Compound, Symmetry, System, Method, Remark, Result, observed
amorphous HfO₂ with a FeNb overlayer, -, -, r2SCAN, a learned potential made the glass; this method failed a lab check: effective work function on HfO₂, effective work function 3.722 eV, -
barium yttrium niobate (Ba₂YNbO₆), Fm3̄m, hole carriers, r2SCAN + spin-orbit coupling, -, Seebeck coefficient at 300 K (doping 1e+18 per cm³) 749 μV/K; Seebeck coefficient at 300 K (doping 1e+19 per cm³) 551 μV/K; Seebeck coefficient at 300 K (doping 1e+20 per cm³) 354 μV/K; Seebeck coefficient at 300 K (doping 1e+21 per cm³) 167 μV/K, -
CrTeSe₄, C2/m, at 600 K, r2SCAN+rVV10, -, frequency below which heat is carried in 100 nm grains (50%) 58 cm-1; frequency below which heat is carried in 100 nm grains (90%) 110 cm-1, -
Cu₃ZrSe₄, P4̄3m, -, r2SCAN, -, "electrons per atom (filled shells, Cu 3d) 9.7; band centre from the Fermi level (filled shells, Cu 3d) -2.01 eV; electrons per atom (filled shells, Zr 4d) 3.1; electrons per atom (filled shells, Se 4p) 4.6; band centre from the Fermi level (filled shells, Se 4p) -2.57 eV", -
HfTi₂Nb₆Mo(112̄0) surface, R3̄m, -, r2SCAN, -, work function 4.47 eV, -
Sc₂O, P3̄m1, -, r2SCAN, -, elastic constant (C11) 235 GPa; elastic constant (C12) 51.2 GPa; elastic constant (C13) 51.5 GPa; elastic constant (C33) 225 GPa; elastic constant (C44) 58.7 GPa; elastic constant (C14) -13.8 GPa, -
magnesium monoxide (MgO), -, -, SCAN, -, volume 9.2 Å³/atom, "volume 9.28 Å³/atom (77 K, diffraction)"
Cu₄PdAl₅O₁₀, R3̄m, "double counting: following, bands: pbesol, kelvin: 600", PBEsol+DMFT at 600 K, -, "magnetic ions' share of the states at the poorer edge of the gap by DMFT, taken as 0 if there is no gap or a wide band sets it 0.00 %", -
Zn₂SnSiN₄, Pmn2₁, -, r2SCAN, -, electronic permittivity by r2SCAN 5.61, -
LiNbTeSe, P6₃mc, -, r2SCAN, -, net moment 0.00 μB/atom, -
Cr2TiO4, I41/amd, at 300 K, r2SCAN+U, -, frequency below which heat is carried (50%) 93 cm-1; frequency below which heat is carried (90%) 248 cm-1, -
La₅Sc₄In₄, I4/m, -, r2SCAN, -, net moment 0.53 μB/atom, -
FeRu₃Ir₄, C2/m, -, r2SCAN, -, states at the Fermi level per eV per atom of its element (Fe 3d) 0.64; states at the Fermi level per eV per atom of its element (Ru 4d) 1.06; states at the Fermi level per eV per atom of its element (Ir 5d) 0.69, -
Sc₈IrGa₃, P6₃mc, Ir-193 Mossbauer data, r2SCAN, -, isomer shift against Ir metal (Ir) 2.54 mm/s, -
Sr₄Nb₂O₉, P6₃/m, "La dopant on a Sr site, site 2b at 0 0 0, in the growth that favours it most", r2SCAN with HSE06 band edges, further charges may be stable, formation energy with Fermi level at valence band top (charge +1) -3.93 eV; formation energy with Fermi level at valence band top (charge 0) 0.38 eV, -
FeCoB₂, Imm2, on the lattice of FeRuB2, HISS, -, computed band gap 0.00 eV, -
MnTa2F12, P-1, "sheet, 2 layers", SOGGA, -, net moment 0.33 μB/atom, -
Hf₂ZrTaSe₈, Pm, "2D sheet, 2 layers", r2SCAN+D3(BJ), -, cleavage energy 0.39 J/m2, -
Zr₃Ir₅, Cmmm, -, r2SCAN, -, unscreened plasma energy of free electrons 3.99 eV; least unscreened plasma energy over polarisations 3.80 eV; lowest plasmon 13.29 eV; sunlight absorbed by an opaque piece 43 %; daylight through a 10 nm film 17 %; width of hyperbolic range 0.00 eV, -
Pt₁₂Zn₃Ge, P4/mmm, -, r2SCAN, -, field gradient Vzz (Ge) 0.79 ×10²¹ V/m²; field gradient's asymmetry (Ge) 0.00; quadrupole coupling size (Ge) 3.73 MHz; highest NQR line (Ge) 0.622 MHz, -
Li3PO4, Pnma, "(210) surface, ending in Li over O and Li", r2SCAN, -, surface energy 0.57 J/m2, -
Mg₅CdS₆, C2/m, "Li dopant on a Mg site, site 4g at 0 0.33 0", r2SCAN with HSE06 band edges, further charges may be stable, transition level above valence band (+1/-1) 0.19 eV; transition level below conduction band (+1/-1) 2.87 eV, -
α-Sr₂CrO₄, I4/mmm, -, r2SCAN+U, -, density 5.29 g/cm³, -
GdThTe₆, Amm2, -, r2SCAN+rVV10, -, exfoliation energy 23.6 meV/Å², -